Calculated properties

PBEsol run on AlGa3SbP2N [Pmm2] finished: average volume per atom = 18.8 Å³ per atom
PET-OMat-S (machine-learned potential) run on AlIn7Sb8 [Amm2], -1% uniaxial strain parallel to [010] finished: average volume per atom = 35.6 Å³ per atom
r2SCAN run on Cu2NiAl2 [I4/mmm] finished: average volume per atom = 12.1 Å³ per atom
r2SCAN run on B2 GaRu [Pm-3m] finished: average volume per atom = 13.5 Å³ per atom [experiment: volume = 13.64 Å³/atom (diffraction)]
r2SCAN run on HfGe [Cmcm] finished: average volume per atom = 18.1 Å³ per atom
PBEsol run on NbLuSe4 [C2/c] finished: average volume per atom = 23.2 Å³ per atom
r2SCAN0 run on VMg2BiO6 [Pnma] finished: average volume per atom = 13.0 Å³ per atom
LDA run on anti-CdI2-type dititanium oxide, -1% uniaxial strain parallel to [1-100] finished: average volume per atom = 11.5 Å³ per atom
optPBE-vdW run on ZnZr2O [Cmcm] finished: average volume per atom = 15.7 Å³ per atom
r2SCAN run on Ag2HgSiSe2Te2 [Fmm2] finished: average volume per atom = 28.8 Å³ per atom
r2SCAN run on InY3S2 [P6_3/mmc] finished: average volume per atom = 23.9 Å³ per atom
r2SCAN run on Pd7P [Aea2] finished: average volume per atom = 14.9 Å³ per atom
r2SCAN+rVV10 run on Cd2Hg2MgTe5 [I-4m2] finished: average volume per atom = 34.4 Å³ per atom
r2SCAN run on FeRhCaAs2 [F222] finished: average volume per atom = 17.6 Å³ per atom
r2SCAN+U run on KNi3AlSi3O10(OH)2 [P1] finished: average volume per atom = 11.3 Å³ per atom
SCAN+rVV10 run on double perovskite TaScBa2O6 [Fm-3m] finished: average volume per atom = 13.9 Å³ per atom
r2SCAN run on RhBiF6 [R-3] finished: average volume per atom = 14.7 Å³ per atom
r2SCAN run on AlZn2Y [Cmcm] finished: average volume per atom = 19.3 Å³ per atom
r2SCAN run on zinc hexafluorogermanate [R-3] finished: average volume per atom = 11.8 Å³ per atom
HISS run on Sn4GeSi3 [R3m] finished: average volume per atom = 27.1 Å³ per atom
r2SCAN run on CaSr3 [P4/mmm] finished: average volume per atom = 53.2 Å³ per atom
vdW-DF3-opt1 run on Zr2GeC [R-3m] finished: average volume per atom = 16.2 Å³ per atom
WC run on Zn3Pb2S2Se3 [R3m] finished: average volume per atom = 26.5 Å³ per atom
r2SCAN run on Sn2Pd [P4/mbm] finished: average volume per atom = 22.1 Å³ per atom [experiment: Sn2Pd (I41/acd): volume = 21.37 Å³/atom (diffraction)]
r2SCAN run on Pd8CuAl2 [C2/m] finished: average volume per atom = 14.4 Å³ per atom
r2SCAN+D3(BJ)-ATM run on SnAg5Mg4 [P4/mmm] finished: average volume per atom = 18.4 Å³ per atom
r2SCAN+rVV10 run on ThLaC [P3m1] finished: average volume per atom = 25.8 Å³ per atom
r2SCAN+rVV10 run on Rb3As9P2 [Pbcn] finished: average volume per atom = 31.5 Å³ per atom
r2SCAN run on ZrPdCuAl [P63mc] finished: average volume per atom = 16.3 Å³ per atom
r2SCAN run on Li2ZrO3 [Cmmm] finished: average volume per atom = 10.7 Å³ per atom
r2SCAN run on YZrNbN3 [P21/m] finished: average volume per atom = 12.4 Å³ per atom
LDA run on silver aluminum sulfide [P-4m2] finished: average volume per atom = 20.1 Å³ per atom [experiment: AgAlS2 (P3m1): volume = 18.14 Å³/atom (diffraction)]